Simulation summary

According to PBEsol, MgTiZn (P4/nmm, tetragonal) (remark: without LO-TO splitting) has a highest-frequency Γ mode without LO–TO splitting of 270 cm⁻¹.
At the optPBE-vdW level, HgBeP (P63/mmc, hexagonal) (remark: without LO-TO splitting) shows a highest-frequency Γ mode without LO–TO splitting of 650 cm⁻¹.
At the HSE06 level, Cd4PbS4Se (R3m, rhombohedral) (on the lattice of Cd4HgS4Se) (remark: without LO-TO splitting) shows a highest-frequency Γ mode without LO–TO splitting of 324 cm⁻¹.
According to HSE06, β-tin (I41/amd, tetragonal) (+1% uniaxial strain along [001]) (remark: without LO-TO splitting) has a highest-frequency Γ mode without LO–TO splitting of 128 cm⁻¹. As measured, unstrained Sn (beta-Sn, body-centred tetragonal, I41/amd) has a highest zone-centre phonon of 125.1 cm⁻¹ (300 K, Raman scattering).
At the HSE06 level, SnGe4C (I-4m2, tetragonal) (at 1 GPa) (remark: without LO-TO splitting) shows a highest-frequency Γ mode without LO–TO splitting of 522 cm⁻¹.
At the r2SCAN level, SnGe4Si (P3m1) (remark: without LO-TO splitting) shows a highest-frequency Γ mode without LO–TO splitting of 391 cm⁻¹.
At the SevenNet-l3i5 (machine-learned potential) level, NbWAl2Rh2 (Imm2, orthorhombic) (remark: without LO-TO splitting) shows a highest-frequency Γ mode without LO–TO splitting of 519 cm⁻¹.
At the PET-OMat-S (machine-learned potential) level, In3As2Sb (P31m, trigonal) (remark: without LO-TO splitting) shows a highest-frequency Γ mode without LO–TO splitting of 205 cm⁻¹.
According to HSE06, In2GaAsSb2 (I-4m2) (remark: without LO-TO splitting) has a highest-frequency Γ mode without LO–TO splitting of 217 cm⁻¹.
At the r2SCAN+rVV10 level, MgInAlTe4 (I-4, tetragonal) (remark: without LO-TO splitting) shows a highest-frequency Γ mode without LO–TO splitting of 323 cm⁻¹.
According to r2SCAN, Ag3VF8 (C222, orthorhombic) (remark: has imaginary modes; without LO-TO splitting) has a highest-frequency Γ mode without LO–TO splitting of 653 cm⁻¹.
At the r2SCAN level, Ba2(HF)3(AsF6)(BF4)2F (P63/mmc, hexagonal) (remark: has imaginary modes; without LO-TO splitting) shows a highest-frequency Γ mode without LO–TO splitting of 2941 cm⁻¹.
According to rVV10, CS14 (R-3m, rhombohedral) (at 1.5 GPa) (remark: without LO-TO splitting) has a highest-frequency Γ mode without LO–TO splitting of 1483 cm⁻¹.
According to r2SCAN, Ag4HgSi2S7 (Cc, monoclinic) (remark: without LO-TO splitting) has a highest-frequency Γ mode without LO–TO splitting of 567 cm⁻¹.
At the rigid-ion Morse (force field) level, NaCl-type barium oxide (-0.5% biaxial strain in the (001) plane) (remark: without LO-TO splitting) shows a highest-frequency Γ mode without LO–TO splitting of 282 cm⁻¹. Experimentally, unstrained BaO (Fm-3m) has a highest zone-centre phonon of 146 cm⁻¹ (infrared TO mode).
At the r2SCAN+rVV10 level, CsCoScSe3 (Cmcm) (remark: without LO-TO splitting) shows a highest-frequency Γ mode without LO–TO splitting of 274 cm⁻¹.
At the PBEsol level, CuInSn (P4/nmm, tetragonal) (remark: without LO-TO splitting) shows a highest-frequency Γ mode without LO–TO splitting of 169 cm⁻¹.
According to PET-OMat-S (machine-learned potential), CaMoN2 (Pmmn, orthorhombic) (remark: without LO-TO splitting) has a highest-frequency Γ mode without LO–TO splitting of 887 cm⁻¹.
According to r2SCAN, Al2S2Se (I41md) (remark: without LO-TO splitting) has a highest-frequency Γ mode without LO–TO splitting of 506 cm⁻¹.
At the BEEF-vdW level, Hg3STe2 (Imm2) (on the lattice of Cd3STe2) (remark: without LO-TO splitting) shows a highest-frequency Γ mode without LO–TO splitting of 224 cm⁻¹.
At the r2SCAN level, Bi3Ga5O12 (Ia-3d, cubic) (remark: without LO-TO splitting) shows a highest-frequency Γ mode without LO–TO splitting of 718 cm⁻¹.
According to r2SCAN, Y2S3 (R-3) (on the lattice of Sc2S3) (remark: without LO-TO splitting) has a highest-frequency Γ mode without LO–TO splitting of 416 cm⁻¹.
At the PBEsol level, Mg2WPt3 (P4/mmm, tetragonal) (remark: without LO-TO splitting) shows a highest-frequency Γ mode without LO–TO splitting of 302 cm⁻¹.
According to r2SCAN, Ba3TiMoO8 (R3m) (remark: has imaginary modes; without LO-TO splitting) has a highest-frequency Γ mode without LO–TO splitting of 930 cm⁻¹.
According to r2SCAN, BiScO3 (P21/c) (remark: without LO-TO splitting) has a highest-frequency Γ mode without LO–TO splitting of 629 cm⁻¹.
According to r2SCAN, TaNb2O6 (P42/mnm) (remark: has imaginary modes; without LO-TO splitting) has a highest-frequency Γ mode without LO–TO splitting of 841 cm⁻¹.
According to PET-OMat-S (machine-learned potential), MgCuMo2O8 (P2, monoclinic) (remark: without LO-TO splitting) has a highest-frequency Γ mode without LO–TO splitting of 795 cm⁻¹.
At the PBEsol level, KMn2F7 (Cmmm, orthorhombic) (remark: without LO-TO splitting) shows a highest-frequency Γ mode without LO–TO splitting of 512 cm⁻¹.
At the PET-OMAD-S (machine-learned potential) level, Mg3La (Fm-3m, cubic) (remark: without LO-TO splitting) shows a highest-frequency Γ mode without LO–TO splitting of 212 cm⁻¹.
At the MACE-MPA-0 (machine-learned potential) level, HgPb4S5 (R-3m, rhombohedral) (remark: without LO-TO splitting) shows a highest-frequency Γ mode without LO–TO splitting of 254 cm⁻¹.
At the r2SCAN level, CaCuAsO4 (Imma, orthorhombic) (remark: has imaginary modes; without LO-TO splitting) shows a highest-frequency Γ mode without LO–TO splitting of 862 cm⁻¹.
According to r2SCAN, CdZnSSe (P63mc, hexagonal) (remark: without LO-TO splitting) has a highest-frequency Γ mode without LO–TO splitting of 329 cm⁻¹.